DFT results

| compound | space group | functional | result | experiment |
|---|---|---|---|---|
| GaAlTe2 | P-6m2 | HSE06 hybrid DFT | calculated minimum vertical gap between the valence and conduction bands 1.80 eV | - |
| zinc-blende GaN | F-43m | HSE06 hybrid DFT | calculated minimum vertical gap between the valence and conduction bands 3.00 eV; theoretical density 6.11 g/cm^3; ΔE vs. competing phases 9 meV/atom | band gap 3.23 eV (cubic, 300 K), density 6.095 g/cm³ (zincblende) |
| Zn2NCl | Ima2 | HSE06 hybrid DFT | calculated minimum vertical gap between the valence and conduction bands 3.26 eV | Zn2NCl (Pna21): band gap 3.21 eV |
| MnMoN2 | R3m | HSE06 hybrid DFT | calculated minimum vertical gap between the valence and conduction bands 1.58 eV | - |
| KLa2CuTeS3 | Cmcm | HSE06 hybrid DFT | calculated minimum vertical gap between the valence and conduction bands 2.36 eV | - |
| RaBaPbO4 | P4/mmm | HSE06 hybrid DFT | calculated minimum vertical gap between the valence and conduction bands 2.77 eV | - |
| Cs3Sb7 | P2_1 | HSE06 hybrid DFT | calculated minimum vertical gap between the valence and conduction bands 1.52 eV | - |
| AgHgGaTe3 | Cm | HSE06+D3 | calculated minimum vertical gap between the valence and conduction bands 0.49 eV; theoretical density 6.86 g/cm^3; ΔE vs. competing phases 20 meV/atom | - |
| LiLaOSe | P4/nmm | r2SCANh | calculated minimum vertical gap between the valence and conduction bands 3.88 eV; theoretical density 5.27 g/cm^3; ΔE vs. competing phases -35 meV/atom | - |
| Zn3AlPS3 | R3m | HSE06 hybrid DFT | calculated minimum vertical gap between the valence and conduction bands 3.03 eV | - |
| KAgS | P-6m2 | HSEsol | calculated minimum vertical gap between the valence and conduction bands 1.26 eV; theoretical density 4.05 g/cm^3; ΔE vs. competing phases 21 meV/atom | - |
| half-Heusler YNiBi | - | DFT (PBE) | calculated minimum vertical gap between the valence and conduction bands 0.42 eV | - |
| NaLiAg2S2 | P-4m2 | HSE06 hybrid DFT | calculated minimum vertical gap between the valence and conduction bands 1.42 eV; theoretical density 4.43 g/cm^3 | - |
| TlIn5S8 | C2/m | HSE06 hybrid DFT | calculated minimum vertical gap between the valence and conduction bands 2.72 eV; calculated fundamental gap including spin–orbit effects 2.58 eV | - |
| BaZrO3 | Imma | HSE06 hybrid DFT | calculated minimum vertical gap between the valence and conduction bands 4.70 eV | BaZrO3 (cubic perovskite, Pm-3m): smallest direct gap 4.89 eV (UV-visible transmittance) |
| LiCa2CoN2 | Pmmm | r2SCAN meta-GGA | calculated minimum vertical gap between the valence and conduction bands 0.84 eV | - |